[r²SCAN] Y6CrGe [Pmmn, no. 59]: total magnetic moment per atom = 0.70 μB/atom
[GGA-PBEsol] 2-MnP4: total magnetic moment per atom = 0.00 μB/atom
[r²SCAN] Ca3La3Ge4 [Amm2]: total magnetic moment per atom = 0.00 μB/atom
[r²SCAN] Mn2CoZn [P4mm, no. 99]: total magnetic moment per atom = 0.25 μB/atom
[r²SCAN] ScCu3Al2 [P63/mmc, no. 194]: total magnetic moment per atom = 0.00 μB/atom
[r²SCAN] TiSi2O6 [P42/mnm, no. 136]: total magnetic moment per atom = 0.00 μB/atom
[r2SCAN+rVV10] β-MnSe: total magnetic moment per atom = 0.00 μB/atom
[r²SCAN] La2AuGe3 [Imm2]: total magnetic moment per atom = 0.00 μB/atom
[r²SCAN] VW3O8 [Immm, no. 71]: total magnetic moment per atom = 0.07 μB/atom
[r2SCAN-L] C10H8Cl2CuI2N2 [P-1, no. 2], under uniaxial strain of +1.5% in the [100] direction: total magnetic moment per atom = 0.04 μB/atom
[r²SCAN] Sc3MnGa3Ge2 [P-62m]: total magnetic moment per atom = 0.00 μB/atom
[r2SCAN+rVV10] SiP2N4S [P21/c, no. 14]: total magnetic moment per atom = 0.00 μB/atom
[r2SCAN+U+rVV10] CuSeO3 [P21/m]: total magnetic moment per atom = 0.00 μB/atom [lab value: CuSeO3 (Pnma): saturation moment per atom 0.16 μB (powder, SQUID magnetometry in 1 T)]
[r²SCAN] Sr9Sm6Al6Tc4O35 [Immm, no. 71] (remark: 4f moments left out): total magnetic moment per atom = 0.00 μB/atom
[GGA-PBEsol] Heusler TaCo2Al, +1% biaxial (001) strain at constant perpendicular cell length (remark: doubtful: the smearing may have much effect on the result): total magnetic moment per atom = 0.50 μB/atom [lab value: unstrained TaCo2Al (Fm-3m): saturation moment per atom 0.375 μB]
[r²SCAN] ScNbNi14 [P4/mmm]: total magnetic moment per atom = 0.40 μB/atom
[r²SCAN] Mn2CoSi [Pmmm]: total magnetic moment per atom = 0.54 μB/atom
[r²SCAN] VRh4Zn2Ga [P4/mmm]: total magnetic moment per atom = 0.00 μB/atom
[r2SCAN+U+rVV10] β-Cu2V2O7: total magnetic moment per atom = 0.00 μB/atom
[r²SCAN] YbRuGe [P4/nmm, no. 129]: total magnetic moment per atom = 0.07 μB/atom
[GGA-PBEsol] Li4C4Bi [R-3m, no. 166]: total magnetic moment per atom = 0.00 μB/atom
[vdW-DF3-opt2] ThMgC [P4/nmm, no. 129]: total magnetic moment per atom = 0.00 μB/atom
[rev-vdW-DF2] AlB2-type MnB2 [P6/mmm]: total magnetic moment per atom = 0.00 μB/atom [lab value: saturation moment per atom 0.0633 μB (AlB2 type)]
[r²SCAN] tau-MnAl [P4/mmm, no. 123]: total magnetic moment per atom = 0.00 μB/atom
[r2SCAN+rVV10] K7Fe5S10 [C2/c, no. 15]: total magnetic moment per atom = 0.00 μB/atom
[r²SCAN] Ni3CuAl3Si5 [R3m, no. 160]: total magnetic moment per atom = 0.00 μB/atom
[r2SCAN+U] Cs2V5O13 [I4mm]: total magnetic moment per atom = 0.00 μB/atom
[r²SCAN] Al2BiP [I-42d, no. 122]: total magnetic moment per atom = 0.00 μB/atom
[r²SCAN] ZrCo6Al5 [Cmmm, no. 65]: total magnetic moment per atom = 0.00 μB/atom
[r2SCAN+rVV10] Ag3RuCl6 [P-1, no. 2] (remark: the magnetic order is undecided): total magnetic moment per atom = 0.00 μB/atom
[HSE] NaSmGeO4 [Pnma, no. 62] (remark: 4f moments left out): total magnetic moment per atom = 0.00 μB/atom
[r²SCAN] Ce4PaP5 [I4/m, no. 87]: total magnetic moment per atom = 0.00 μB/atom